Calculated properties

| formula | symmetry | case | functional | atomic volume [A^3/atom] | experiment |
|---|---|---|---|---|---|
| AlBP2 | #31 | uniaxially strained by +2.4% along [001] | DFT (LDA) | 15.6 | - |
| CsThReN4 | #11 | - | DFT-r2SCAN | 21.5 | - |
| SbSeCl | #186 | - | rev-vdW-DF2 | 28.1 | - |
| Ag7CmNbV7O8F32 | P1 | - | DFT-r2SCAN | 13.2 | - |
| rock salt indium(III) arsenide | #225 | uniaxially strained by -4.5% along [110] | OFR2 | 22.2 | unstrained InAs (F-43m): volume 27.79 Å³/atom (diffraction) |
| MnRh6Ga | #123 | - | DFT-r2SCAN | 13.7 | - |
| strontium zirconium selenide | #62 | - | DFT-r2SCAN | 26.2 | - |
| GaHf3N5 | #11 | - | DFT-r2SCAN | 12.6 | - |